Simulation summary

We ran r2SCAN on tetragonal ordered Mg0.5Zn0.5BeS2 (P-42m) (under biaxial strain of +2% in the (001) plane) and found that its calculated bandgap energy is 3.7 eV.
We ran HSE06 on triclinic Li11Nb12O36 (P1) and found that its calculated bandgap energy is 2.4 eV.
When trigonal KInNbCl6 (P-31c) is calculated with HSE06, the calculated bandgap energy is 1.2 eV.
We ran HSE06 on K2Sn2O3 (I213) and found that its calculated bandgap energy is 1.9 eV.
We ran r2SCAN on monoclinic Co4Sn5 (P2/m) and found that its calculated bandgap energy is 0.0 eV.
When anti-K2NiF4-type Ca4Bi2O is calculated with PBEsol, the calculated bandgap energy is 0.7 eV.
We ran HSE06 on AgPb2BrCl4 (C2/m) and found that its calculated bandgap energy is 3.9 eV.
When rhombohedral La4Hf2TiO12 (R-3) is calculated with TASK, the calculated bandgap energy is 3.9 eV.
When NbAs (I41md) is calculated with LAK, the calculated bandgap energy is 0.0 eV. Measurements on it find a band gap of 0 eV (metallic, no gap).
We ran HSE06 on tetragonal CuPt4 (I4/m) (under biaxial strain of +1.6% in the (001) plane) and found that its calculated bandgap energy is 0.0 eV.
When cubic Bi13O20 (I23) is calculated with HSE06, the calculated bandgap energy is 1.5 eV.
We ran G0W0@HSE06 on tetragonal Na2ZnGe2Se6 (I4/mcm) (structure from r2SCAN with the rVV10 vdW correction) and found that its calculated bandgap energy is 3.0 eV. In the lab, Na2ZnGe2Se6 (tetragonal) shows a band gap of 2.36 eV.
We ran HSE06 on trigonal SrV2F6 (P-31m) and found that its calculated bandgap energy is 3.6 eV.
When tetragonal KCeCuTe4 (P4/nmm) is calculated with HSE06, the calculated bandgap energy is 0.0 eV.
When tetragonal La2Pd3Ge4Si (P-4m2) is calculated with HSE06, the calculated bandgap energy is 0.0 eV.
When Tl2Cu2PuS4 (C2/m) is calculated with r2SCAN, the calculated bandgap energy is 0.4 eV.
When GaAl3N4 (Cm) is calculated with GW (G0W0@r²SCAN), the calculated bandgap energy is 5.5 eV. In experiments on Al0.75Ga0.25N (alloy, wurtzite, P63mc), the band gap is 5.25 eV (film, 300 K, deep-UV photoluminescence).
When tetragonal BaIrNiAs2 (I-4m2) is calculated with PBEsol+DMFT, the calculated bandgap energy is 0.0 eV.
We ran HSE06 on BaCrReO6 (P312) and found that its calculated bandgap energy is 2.4 eV.
We ran r2SCAN on orthorhombic TaNb2C2 (Immm) and found that its calculated bandgap energy is 0.0 eV.
We ran r²SCAN+rVV10 on tetragonal LaHgAsO (P4/nmm) and found that its calculated bandgap energy is 0.4 eV.
When MgHgZn2Te4 (R3m) is calculated with HSE06, the calculated bandgap energy is 1.3 eV.
We ran HSE06 on triclinic TcTe7S4O27F (P1) and found that its calculated bandgap energy is 3.8 eV.
We ran MN12-SX on orthorhombic MgCd2S2Se (Imm2) (at p = 3 GPa) and found that its calculated bandgap energy is 2.5 eV.
We ran DD-r²SCANH+SOC on monoclinic K6H2ClF3 (Cm) and found that its calculated bandgap energy is 6.9 eV.
We ran HSE06 on monoclinic Rb3K2InBr6 (C2/m) and found that its calculated bandgap energy is 4.0 eV.
We ran HSE06 on monoclinic Li4Ni3Mn5O16 (P2/m) and found that its calculated bandgap energy is 1.5 eV.
We ran HSE06 on Tl3Bi2MnSe6 (C2/m) and found that its calculated bandgap energy is 0.0 eV.
When Cs4SiCN4 (C2/m) is calculated with r²SCAN+SOC, the calculated bandgap energy is 1.6 eV.
We ran HSE06+D3(BJ) on triclinic C14H4Br6N4 (P-1) and found that its calculated bandgap energy is 3.0 eV.
When cubic AlV4Se8 (F-43m) is calculated with HSE06, the calculated bandgap energy is 0.5 eV.
When orthorhombic TiV5 (Cmmm) is calculated with HSE03, the calculated bandgap energy is 0.0 eV.